Calculated properties

r2SCAN predicts that MgAlVS4 in Imma has a ρ_calc of 2.87 g cm⁻³.
r2SCAN gives K4TlF5 in I4 a ρ_calc of 3.903 g cm⁻³, a lattice constant a of 8.495 Å and an average distance from the K site to its 6 nearest neighbors of 2.675 Å.
r2SCAN+rVV10 predicts that thallium magnesium trifluoride (TlMgF3) in Fd-3m has a ρ_calc of 6.45 g cm⁻³, an energy relative to competing phases of 52 meV atom⁻¹ and an atomisation energy per atom of 4.41 eV per atom.
r2SCAN+rVV10 gives a-In32.6Si6.2O61.2 (remark: a learned potential made the glass) a volumetric mass density of 6.228 g cm⁻³, an E of 103.665 GPa, a mean cation coordination number of 5.338, a mean bond distance of 2.098 Å and a formation energy relative to the pure elements of -1.992 eV per atom.
Measurements on SiO2 (amorphous, fused quartz) find a density of 2200 kg/m³ (298 K). Measurements on SiO2 (phase not stated) find a cohesive energy of 445.8 kcal/mol, or 6.444 eV per atom (crystalline). r2SCAN predicts that silicon(IV) oxide (SiO2) in Ibam has a ρ_calc of 2.57 g cm⁻³, an energy relative to competing phases of -386 meV atom⁻¹ and an atomisation energy per atom of 6.47 eV per atom.
r2SCAN gives Y3AsS6 in Cmc21 a ρ_calc of 3.71 g cm⁻³.
r2SCAN gives Co2Mo5N8 in P2/c a ρ_calc of 7.74 g cm⁻³, an energy relative to competing phases of 12 meV atom⁻¹, an atomisation energy per atom of 5.50 eV per atom and a DOS at the Fermi level of 0.03 per eV per atom.
r2SCAN predicts that ScIn4N5 in P3m1 has a ρ_calc of 6.47 g cm⁻³, an energy relative to competing phases of 76 meV atom⁻¹, an atomisation energy per atom of 4.20 eV per atom and a DOS at the Fermi level of 0.04 per eV per atom.
r2SCAN+rVV10 gives amorphous germanium-silicon-arsenic-selenium (5 at.% Ge, 14 at.% Si, 30 at.% As and 51 at.% Se) (remark: a learned potential made the glass) a volumetric mass density of 3.966 g cm⁻³, an E of 16.128 GPa, a mean coordination of 2.687, a mean bond distance of 2.382 Å and a formation energy relative to the pure elements of -0.170 eV per atom.
HSE06 gives BeHgZn3Se5 in C222 (C2 order with 40% unlike pairs) a ρ_calc of 5.799 g cm⁻³, an average distance from each atom to its closest neighbor of 2.430 Å, a lattice constant a of 5.649 Å, a lattice parameter b of 28.75 Å and a unit cell dimension c of 5.647 Å.
r2SCAN gives KSrSb in F-43m a ρ_calc of 3.22 g cm⁻³, an energy relative to competing phases of 69 meV atom⁻¹ and an atomisation energy per atom of 2.65 eV per atom.
r2SCAN+rVV10 gives a-Zr17.2Hf10.3La6.9O65.5 (remark: a learned potential made the glass) a density d of 6.84 g cm⁻³.
r2SCAN+rVV10 gives a-Hf17.9Y14.6La4O63.6 (remark: a learned potential made the glass) a volumetric mass density of 7.431 g cm⁻³, an E of 126.407 GPa, a mean cation coordination number of 6.441, a mean bond distance of 2.238 Å and a formation energy relative to the pure elements of -3.799 eV per atom.
r2SCAN predicts that Ti9C8As2 in P-3m1 has a ρ_calc of 4.93 g cm⁻³, an energy relative to competing phases of 37 meV atom⁻¹, an atomisation energy per atom of 6.63 eV per atom and a DOS at the Fermi level of 0.22 per eV per atom.
Measurements on Mo3Si (Pm-3n) find a density of 8.97 g/cm³ (A15, X-ray) and a = 4.89 Å. PBEsol predicts that A15 Mo3Si in Pm-3n has a ρ_calc of 9.126 g cm⁻³, an average distance from each atom to its closest neighbor of 2.503 Å, a lattice constant a of 4.863 Å and an average distance from the Si site to its 12 nearest neighbors of 2.718 Å.
r2SCAN predicts that Ag2P3O9 in P63/mcm has a ρ_calc of 4.07 g cm⁻³.
r2SCAN+rVV10 predicts that Bi2MnHfS6 in C2/m has a ρ_calc of 6.12 g cm⁻³, an energy relative to competing phases of 11 meV atom⁻¹ and an atomisation energy per atom of 4.35 eV per atom.
r2SCAN gives PrCr2Si2C in P4/mmm a ρ_calc of 5.89 g cm⁻³.
r2SCAN+rVV10 gives Mg2Fe2Se5 in P2/c a ρ_calc of 4.59 g cm⁻³, an energy relative to competing phases of 52 meV atom⁻¹, an atomisation energy per atom of 3.81 eV per atom and a DOS at the Fermi level of 0.19 per eV per atom.
r2SCAN predicts that ScMgSb in P4/nmm has a ρ_calc of 4.57 g cm⁻³, an energy relative to competing phases of 104 meV atom⁻¹, an atomisation energy per atom of 3.40 eV per atom and a DOS at the Fermi level of 0.37 per eV per atom.
r2SCAN gives In5Sn24Sb5 in F-43m a ρ_calc of 4.85 g cm⁻³, an energy relative to competing phases of 94 meV atom⁻¹ and an atomisation energy per atom of 3.01 eV per atom.
r2SCAN gives W5Si2 in P4/mbm a ρ_calc of 15.63 g cm⁻³, an energy relative to competing phases of 135 meV atom⁻¹, an atomisation energy per atom of 7.03 eV per atom and a DOS at the Fermi level of 0.62 per eV per atom.
r2SCAN predicts that SrGa2GeO6 in C2/c has a ρ_calc of 4.64 g cm⁻³.
r2SCAN predicts that Ti3Nb2Mn6Zn in P-1 has a ρ_calc of 6.61 g cm⁻³, an atomisation energy per atom of 4.05 eV per atom and a DOS at the Fermi level of 0.683 per eV per atom.